α-quartz silicon dioxide, interstitial vanadium diffusion, charge state +2, unpaired electrons: 3
functional: r2SCAN
remark: this method missed its lab check
migration barrier (along [0 0 1]): 0.46 eV

V6AuSn (space group Pm-3)
functional: r2SCAN
electrons per atom (filled shells, Sn 5p): 3.3
band centre from the Fermi level (filled shells, Sn 5p): -3.47 eV

sodium calcium sulfate (space group C2/c), electrons in the conduction band
functional: r2SCAN + spin-orbit coupling
highest power factor over relaxation time (300 K): 3.1 ×10¹⁰ W/(m K² s)
highest power factor over relaxation time (600 K): 8.5 ×10¹⁰ W/(m K² s)
highest power factor over relaxation time (900 K): 15 ×10¹⁰ W/(m K² s)

Ce2Mo2C3 (space group C2/m), (100) surface, ending in half a plane of C over Ce
functional: r2SCAN
tensile surface stress averaged over directions: 0.2 N/m

Na2Cu2TeO6 (space group C2/m), at 600 K
functional: r2SCAN
cubic forces at classical thermal displacements percent of harmonic: 21
four phonon percent of heat carrying phonons scattering: 16
tunnelling percent of conductivity: 14

(1 0 0) GdPt4In surface (space group F-43m), terminated by a half layer of Gd, with 2 Pt beneath
functional: r2SCAN
surface energy: 1.37 J/m2

zinc gallate (space group Fd-3m), temperature: 300
functional: Boltzmann equation in PET-MAD, on a structure that the potential relaxed and DFT didn't
mean lattice thermal conductivity at 300 K by the Boltzmann equation in a learned potential: 21.06 W/(m K)
lattice thermal conductivity in its best direction at 300 K by the Boltzmann equation in a learned potential: 21.06 W/(m K)
lattice thermal conductivity in its worst direction at 300 K by the Boltzmann equation in a learned potential: 21.06 W/(m K)
ratio of the best direction's lattice thermal conductivity to the worst's at 300 K by the Boltzmann equation in a learned potential: 1.00
mean lattice thermal conductivity with one isotope of each element at 300 K by the Boltzmann equation in a learned potential: 21.51 W/(m K)
mean width of the phonons, as a share of their frequency, at 300 K by the Boltzmann equation in a learned potential: 1.60 %
observed: thermal conductivity = 22.1 W/(m K) (single crystal, 295 K, laser flash diffusivity)

KC6O3NH2Cl2 (space group P-1), hole carriers
functional: HSE06 + spin-orbit coupling
Seebeck coefficient at 300 K (doping 1e+18 per cm³): 632 μV/K
Seebeck coefficient at 300 K (doping 1e+19 per cm³): 433 μV/K
Seebeck coefficient at 300 K (doping 1e+20 per cm³): 235 μV/K
Seebeck coefficient at 300 K (doping 1e+21 per cm³): 57 μV/K

Mn2GaS4 (space group Fd-3m)
functional: r2SCAN
magnetisation: 0.79 T
spin polarisation at Fermi level: 93 %

LaRhAg (space group Pmma)
functional: r2SCAN
interband ε2 (3 eV): 12
interband ε2 (5 eV): 6.1

zinc gallium selenide (space group P-42m), electrons in the conduction band
functional: r2SCAN + spin-orbit coupling
Seebeck coefficient at 900 K (doping 1e+18 per cm³): -449 μV/K
Seebeck coefficient at 900 K (doping 1e+19 per cm³): -264 μV/K
Seebeck coefficient at 900 K (doping 1e+20 per cm³): -143 μV/K

Cu3Ir3S8 (space group R-3m)
functional: r2SCAN
volume: 17.0 Å³/atom

In3Al2N2P3 (space group R3m)
functional: HSE06
volume: 19.2 Å³/atom

CuBSSe (space group Cc)
functional: HSE06
lowest optical phonon at the zone centre (negative if imaginary): 85.07 cm⁻¹

RbKSr2Bi2 (space group P4mm)
functional: r2SCAN shifted to the HSE06 gap + spin-orbit coupling
refractive index at long wavelengths: 2.65
electronic permittivity: 7.02
refractive index at 589 nm: 3.26
birefringence at long wavelengths: 0.058
birefringence at 589 nm: 0.176
onset of direct absorption at 1 per μm: 1.24 eV

kyanite-type Al2GeO5
functional: r2SCAN
electron density of states mass: 0.43 m_e
effective density of conduction states at 300 K: 7e+18 per cm³
distance to the next conduction band: 1.76 eV
hole mass: 2.9 m_e
hole density of states mass: 4.9 m_e
effective density of valence states at 300 K: 2.7e+20 per cm³

CdSb-type zinc monoarsenide, arsenic vacancy, in the growth that favours it most
functional: r2SCAN with HSE06 band edges
formation energy with Fermi level at valence band top (charge +1): 1.67 eV
formation energy with Fermi level at valence band top (charge -1): 2.24 eV
formation energy with Fermi level at valence band top (charge -2): 2.62 eV
formation energy with Fermi level at valence band top (charge -3): 3.07 eV

Hf3Ti2C2N3 (space group R-3m), neutral carbon vacancy, 40-atom cell, from the pure elements
functional: PBEsol
formation energy: 1.24 eV

V2Mo3Cr4 (space group P-3m1)
functional: PBEsol
volume: 12.9 Å³/atom

Hf3Cr2In3 (space group Immm), no spin
functional: optB88-vdW
density of states within about 0.4 eV of the Fermi level: 1.136 states/eV per atom

(1 3 1) LaNiGe2 surface (space group Cmcm), slab: large
functional: RPBE
adsorption energy of H by RPBE: -0.09 eV
adsorption energy of CO by RPBE: -1.43 eV
adsorption energy of H less that of CO by RPBE: 1.34 eV

Tb2Ni2Al (space group Immm)
functional: r2SCAN
interband ε2 (0.5 eV): 69
interband ε2 (0.75 eV): 46
interband ε2 (1 eV): 35
interband ε2 (1.25 eV): 33
interband ε2 (1.5 eV): 23
interband ε2 (2 eV): 19

(0 0 1) HfTiN surface (space group C2/m), 19.4 Å film
functional: r2SCAN
work function: 3.88 eV

(0 0 1) MnP-type iron arsenide surface (space group Pnma), 8.9 Å film
functional: HSE06
remark: not the ground state; doubtful
work function: 4.81 eV

UTa2OS6Cl6 (space group P-1)
functional: r2SCAN+rVV10 shifted to the HSE06 gap
onset of direct absorption at 1 per μm: 2.99 eV
theoretical onset above band gap: 0.13 eV
onset of direct absorption at 10 per μm: 4.82 eV
direct absorption at 589 nm: 0.00 per μm
efficiency of an ideal solar cell 0.5 μm thick by direct absorption: 2.8 %

Ti2Cu4GaAl (space group P4/mmm)
functional: r2SCAN
bulk modulus: 150 GPa

Cs2CdTe2 (space group Ibam)
functional: r2SCAN+rVV10
net magnetic moment: 0.00 μB/atom

Co3AuSn2 (space group P-3m1)
functional: PBEsol
volume: 14.3 Å³/atom

Sn3(P2O7)2 (space group P-1)
functional: r2SCAN+rVV10
hydrostatic bulk modulus: 43.9 GPa

ZrAuAl (space group P63mc)
functional: r2SCAN
unscreened plasma energy of free electrons: 1.99 eV
least unscreened plasma energy over polarisations: 1.61 eV
lowest plasmon: 14.48 eV
interband onset: 0.46 eV
sunlight absorbed by an opaque piece: 48 %
daylight through a 10 nm film: 19 %

strontium diazenide (space group I4/mmm)
functional: MS-B86bl
density of states within about 0.2 eV of the Fermi level: 0.522 states/eV per atom
mean Fermi velocity: 4.997 10⁵ m/s

non-crystalline HfO2–TeO2 (42 mol% HfO2, 58 mol% TeO2)
functional: r2SCAN+rVV10
remark: a learned potential made the glass
Cahill-Pohl minimum thermal conductivity at 300 K: 0.63 W/(m K)
Cahill-Pohl minimum thermal conductivity at high temperature: 0.66 W/(m K)
longitudinal speed of sound: 3.44 km/s
transverse speed of sound: 1.94 km/s